Simulation summary

Formula & Symmetry & Case & lab value & Theory & Remark & Result \\
\hline
Si(111) contacted by Zr & - & - & - & DFT (r2SCAN) & - & areal energy density of the interface -1.34 J/m² \\
Cs$_{8}$Ga$_{11}$Cl & R$\bar{3}$c & - & - & DFT (r2SCAN) & - & G-modulus 9.0 GPa; E 22.2 GPa; Poisson coefficient 0.23; volumetric mass density 4.21 g/cm^3; bulk modulus under hydrostatic loading 13.7 GPa; universal elastic anisotropy index 0.13 \\
hcp argon & - & at 2 GPa & - & r2SCAN+D3(BJ) & - & lowest optical-branch frequency at the BZ center (negative for an imaginary mode) 58.55 cm-1 \\
Sr$_{3}$In$_{2}$P$_{4}$ & Pnnm & $\mathrm{Li_{Sr}}$ center, site 4g at 0.29 0.2 0, in the growth that favours it most & - & r2SCAN+rVV10 with HSE06 band edges & - & formation energy in the +1 charge state with the Fermi level at the valence band maximum 2.12 eV; formation energy in the 0 charge state with the Fermi level at the valence band maximum 1.73 eV; formation energy in the -1 charge state with the Fermi level at the valence band maximum 1.75 eV \\
amorphous In10S71Se19 & - & - & - & r2SCAN+rVV10 & a learned potential made the glass; this method failed its lab check; its conductivities tend to be low & thermal conductivity at 300 K from Allen-Feldman theory 0.149 W/m·K; D$_{th}$ at 300 K 0.111 mm²/s \\
Bi$_{3}$In$_{4}$S$_{10}$ & P$\bar{1}$ & $\mathrm{v_{S}}$ center, site 2i at 0.37 0.52 0.9 & - & r2SCAN with HSE06 band edges & further charges may be stable & transition level ε(0/4+) measured from the VBM 0.70 eV; transition level ε(0/4+) measured down from the CBM 0.88 eV; transition level ε(2-/0) measured from the VBM 1.01 eV; transition level ε(2-/0) measured down from the CBM 0.57 eV \\
antimony mononitride & P3m1 & - & - & r2SCAN+rVV10 & - & atomic volume 18.4 Å³ per atom \\
Fe$_{6}$Ge$_{2}$C & P4/mmm & - & - & DFT (r2SCAN) & - & occupation n_2p per C atom 3.6; E$_{F}$-referenced center of mass of the occupied C 2p partial DOS -5.39 eV \\
Ca$_{4}$SiN$_{4}$ & P2$_{1}$/c & $\mathrm{Si_{i}}$ center, in the growth that favours it most & - & r2SCAN with HSE06 band edges & further charges may be stable & formation energy in the +1 charge state with the Fermi level at the valence band maximum 2.24 eV; formation energy in the 0 charge state with the Fermi level at the valence band maximum 4.13 eV; formation energy in the -1 charge state with the Fermi level at the valence band maximum 5.89 eV \\
Co7Ge3 & C2/m & - & - & DFT (r2SCAN) & - & ρ × λ (worst axis) 14.7 ×10⁻¹⁶ Ω m²; current spin polarization 82 % \\
MoP(10$\bar{1}$0)/ZnF$_{2}$(100) junction, lattice match 4 & - & - & - & r2SCAN+rVV10 & this method failed a lab check: work of separation & work per unit area to separate the interface into two free surfaces 0.351 J/m² \\
Ra$_{2}$PbTeO$_{6}$ & Fm$\bar{3}$m & - & - & r2SCAN + spin-orbit coupling & - & spin splitting ΔE$_{VB}$ 0.00 meV; spin-splitting parameter α of the valence band 0.00 eV Å; conduction band spin-splitting energy 0.00 meV; spin-splitting coefficient α$_{CB}$ 0.00 eV Å \\
titanium(IV) telluride & P6$_{3}$mc & +3% biaxial strain in the (0001) plane & unstrained TiTe2 (P-3m1): volume = 26.76 Å³/atom (diffraction) & rVV10 & - & atomic volume 29.4 Å³ per atom \\
Li3CuCl4 & R3m & - & - & DFT-LDA & - & average electron effective mass 0.42 m0 \\
CdCN$_{2}$(01$\bar{1}$2)/AlGa$_{3}$N$_{4}$(010) [wurtzite (11-20)] junction & - & - & - & r2SCAN+rVV10 & - & work per unit area to separate the interface into two free surfaces 0.977 J/m²; minimum interfacial distance 1.93 Å; interface dipole Δ -1.46 eV \\
Y$_{4}$TiO$_{4}$Se$_{4}$ & C2/m & - & - & DFT (r2SCAN) & - & mean Y Bader volume 13.6 Å^3; mean Ti Bader volume 8.6 Å^3; mean O Bader volume 12.4 Å^3; mean Se Bader volume 33.9 Å^3 \\